Simulation summary

FeLa2Ge4 (Amm2) by GGA-PBEsol -> compression modulus 79 GPa
In3NP2 (Imm2) by r²SCAN -> compression modulus 84 GPa
hcp Mg (P63/mmc) by PET-MAD, Reuss's bound at 300 K, on a structure that the potential relaxed and DFT didn't -> compression modulus 36 GPa; vs expt.: bulk modulus = 36 GPa (polycrystal, 293 K)
Rh6MgAs4 (P-6m2) by r²SCAN -> compression modulus 191 GPa
YRu2SiP (I4mm) by r²SCAN -> compression modulus 172 GPa
rock-salt PbTe (Fm-3m) by r²SCAN -> compression modulus 42 GPa; vs expt.: bulk modulus = 45.6 GPa (rock salt, 0 K, ultrasonic wave velocity in single crystal)
ZnZr5Sb3 (P63/mcm) by r²SCAN -> compression modulus 122 GPa
Sc12C5O (C2/m) by r²SCAN -> compression modulus 87 GPa
SnPdRh (Pnma) by r²SCAN -> compression modulus 169 GPa
MnTa4C2S4 (P2/m) by r2SCAN+rVV10 -> compression modulus 127 GPa
La5Au2 (C2/c) by r²SCAN -> compression modulus 37 GPa
WSrN3 (P1) by r²SCAN -> compression modulus 114 GPa